DFT results

Task: estimate the r²SCAN result for Sc2BiAsO6 (R3m).
Answer: hole effective mass (harmonic mean over directions) 1.823 m₀

Q: What does r²SCAN give for ScTiRu2 intermetallic (P4/mmm)?
A: The magnitude of the Ti quadrupole coupling constant is 0.950 MHz, the highest ν_NQR(Ti) is 0.204 MHz, the V_zz(Ru) is 0.44 ×10²¹ V/m², the asymmetry parameter of the electric field gradient at Ru is 0.00, the magnitude of the Ru quadrupole coupling constant is 4.85 MHz and the highest ν_NQR(Ru) is 1.46 MHz.

Task: estimate the r²SCAN result for barium dysprosium tantalum oxide (Ba2DyTaO6) (Fm-3m).
Answer: Ta–O nearest-neighbor distance 1.99 Å, Dy–O nearest-neighbor distance 2.24 Å and Ba–O nearest-neighbor distance 2.99 Å

Task: estimate the r2SCAN+rVV10 result for tantalum nitride (11-20) (P-62m) on top of titanium dioxide (100) (P42/mnm).
Answer: shortest interfacial contact distance 1.99 Å

Q: What does r²SCAN give for CaSmCuO3Cl (P4/nmm) (absolute temperature 300 K)?
A: The frequency at which the normalised accumulated lattice thermal conductivity reaches 50% is 99 cm^-1 and the frequency at which the normalised accumulated lattice thermal conductivity reaches 90% is 461 cm^-1.

Task: estimate the r2SCAN+rVV10 result for cadmium zinc platinum telluride (Cd8Zn23PtTe32) (P-42m) (ISPIN = 1).
Answer: formation enthalpy -0.48 eV/atom

Task: estimate the HSE06 result for RbV(SO4)2 (P-3).
Answer: theoretical band gap 3.27 eV

Task: estimate the r²SCAN result for Zr2TiGe3N8 (P21/m).
Answer: density 5.44 g/cm^3 and cohesive energy 5.60 eV/atom

Q: What does PBEsol+D3(BJ) give for MgZn4S3Se2 (R3m) (+3.6% strain along the [1-100] axis, no transverse cell relaxation)?
A: The ΔE vs. the undeformed cell is 9.137 meV atom⁻¹ and the uniaxial stress σ (positive in tension) is 3.702 GPa.

Task: estimate the HSE06 result for actinium copper fluoride (AcCuF6) (C2/m).
Answer: theoretical band gap 3.95 eV

Q: What does r2SCAN+rVV10 give for Ba3LaScS6 (R-3c)?
A: The Pugh's ductility index (B/G) is 1.65, the longitudinal sound velocity is 4.73 km s⁻¹, the shear wave velocity is 2.74 km s⁻¹, the mean sound speed is 3.04 km s⁻¹, the Debye temperature T_D is 301 K and the κ_ph,min is 0.63 W/mK.

Task: estimate the r²SCAN result for TiPdPt intermetallic (Pnma).
Answer: occupation n_3d per Ti atom 2.8, centre of gravity of the occupied Ti 3d states with respect to the Fermi energy -2.48 eV, occupation n_4d per Pd atom 9.2, centre of gravity of the occupied Pd 4d states with respect to the Fermi energy -3.46 eV, occupation n_5d per Pt atom 8.9 and centre of gravity of the occupied Pt 5d states with respect to the Fermi energy -3.86 eV

Q: What does r²SCAN give for CaMgAg2Al2 intermetallic (P-3m1)?
A: The Ca 3d projected DOS at the Fermi level (states/eV per Ca atom) is 0.49, the Ag 4d projected DOS at the Fermi level (states/eV per Ag atom) is 0.053 and the Al 3p projected DOS at the Fermi level (states/eV per Al atom) is 0.61.

Task: estimate the PBEsol result for palladium nickel silicide (Pd3NiSi2) (P-4m2).
Answer: free-carrier plasma energy in the ab plane 6.629 eV, Drude ħω_p (c-axis component) 5.304 eV, orientationally averaged ρλ figure of merit 9.390 10⁻¹⁶ Ω m², ρλ perpendicular to the c-axis 7.895 10⁻¹⁶ Ω m² and product of resistivity and electron mean free path along the c direction 15.11 10⁻¹⁶ Ω m²

Q: What does r²SCAN give for VWCr2 intermetallic (P4/mmm)?
A: The electronic DOS at the Fermi energy is 0.50 per eV per atom.

Q: What does r²SCAN give for Co3Cu5 intermetallic (Pmmm) (remark: the magnetic order is undecided)?
A: The magnetic moment is 0.00 μ_B/atom.

Task: estimate the r²SCAN result for La2PdGa4Al3 intermetallic (P-4m2).
Answer: atomic volume 20.1 Å3/atom

Task: estimate the r2SCAN+U shifted to the HSE06 gap result for manganese rhodium vanadium oxide (MnRhVO6) (P-31c).
Answer: theoretical excess of the optical onset over the energy gap 0.10 eV, direct absorption edge (α = 10 μm⁻¹) 1.91 eV, α at 589 nm (direct transitions only) 37 per μm and η_max of an ideal 0.5 μm thick solar cell (direct transitions only) 25.8 %

Task: estimate the r2SCAN+rVV10 result for C22H14Br2F4N6O2Zn (C2).
Answer: distance to the convex hull 294 meV atom⁻¹, cohesive energy 5.09 eV/atom and density 2.03 g/cm^3

Task: estimate the r2SCAN+rVV10 result for tellurium dioxide (100) on top of germanium selenide (100).
Answer: W_sep 0.36 J/m², shortest interfacial contact distance 3.10 Å and interface dipole Δ 0.25 eV

Task: estimate the r²SCAN result for AgAuZn5 intermetallic (P4/mmm).
Answer: volume-specific absorption cross-section σ_abs/V of a small sphere in H₂O (400–700 nm) 9.6 μm²/μm³ and volume-specific absorption cross-section σ_abs/V of a small sphere in H₂O (700–1350 nm) 2.0 μm²/μm³

Task: estimate the r²SCAN result for CsBiSc2O6 (R-3).
Answer: bulk modulus K 49 GPa

Q: What does rSCAN give for InAsS3Se (P1)?
A: The effective mass of electrons is 0.91 m₀.

Task: estimate the HSE06 result for Ag3PS4 (Pmn21) (+1.5% biaxial strain in the (001) plane, other dimensions held).
Answer: theoretical E_g (direct) 2.158 eV, ΔE vs. the undeformed cell 3.132 meV atom⁻¹ and mean in-plane stress (negative in compression) 1.468 GPa
Experimentally, unstrained Ag3PS4 (Pmn21) has a band gap of 2.43 eV (powder, diffuse reflectance).